crystal  space group  system  method  remark  result  expt.
YCoB2  Pnma  -  r2SCAN  -  root-mean-square Fermi speed ⟨v_F²⟩^(1/2) 1.90 10⁵ m/s  -
cubic CdSe  F-43m  1 GPa  PBEsol  -  νH 0.381; polycrystalline longitudinal elastic wave velocity vl 3.644 km s⁻¹; polycrystalline shear wave velocity 1.600 km s⁻¹; Debye temperature from elastic constants 177.9 K  CdSe (P63mc) at ambient pressure: Poisson's ratio = 0.37, longitudinal speed of sound = 3.57 km/s (single crystal, low temperature, resonant Brillouin scattering), transverse speed of sound = 1.622 km/s (polycrystal, 295 K, ultrasonic pulse-echo), Debye temperature = 180 K
(100)-oriented double perovskite Sr2CoReO6 surface  -  8.4 Å slab  MACE-MPA-0 (machine-learned potential)  not the ground state  γ_surf 0.9 J/m^2  -
BaZnTl  P63/mmc  -  r2SCAN  -  formation enthalpy -0.3 eV per atom  -
LiScAu2Sb2  P-4m2  -  r2SCAN+rVV10  -  V/N 22 Å^3/atom  -
Li2ZnB2O5  P1  -  r2SCAN  -  V/N 10 Å^3/atom  -
Li6TeS2  Immm  -  PBE  -  V/N 18 Å^3/atom  -
LiIrS2  Pnma  -  r2SCAN  -  mass density 7.24 g cm⁻³; energy above the convex hull of competing phases 48 meV per atom; cohesive energy (E_coh) 4.49 eV per atom  -
FeAg  P4/mmm  -  PBEsol  -  V/N 14 Å^3/atom  -
V2TlS2  I4/mmm  -  PBE  -  lowest Γ-point phonon frequency excluding acoustic modes (imaginary reported as negative) 34.58 cm^-1  -
fcc Pd  -  +2.25% equibiaxial strain in (001)  GFN1-xTB (tight binding)  -  energy relative to the unstrained structure -0.446 meV per atom; mean in-plane stress (negative in compression) 0.728 GPa  -
AlBP2  P-4m2  +1% [100] uniaxial strain  PBE+D3  -  V/N 16 Å^3/atom  -
PbSnS2  R-3m  -  PBE  -  mass density 6.21 g cm⁻³; energy above the convex hull of competing phases 27 meV per atom; cohesive energy (E_coh) 3.53 eV per atom; density of states at the Fermi level 0.006 per eV per atom  PbSnS2 (teallite, Pnma): density = 6.36 g/cm³ (measured on mineral)
Pr4S5F2  C2/m  -  r2SCAN  -  formation enthalpy -2.8 eV per atom  -
RhO(OH)  R3m  -  r2SCAN+rVV10  -  magnetic moment per atom 0.0 μ_B/atom  -
ordered Sn0.125Ge0.125Si0.75  R3m  2 GPa  PBE  -  computed energy gap 0.2 eV  -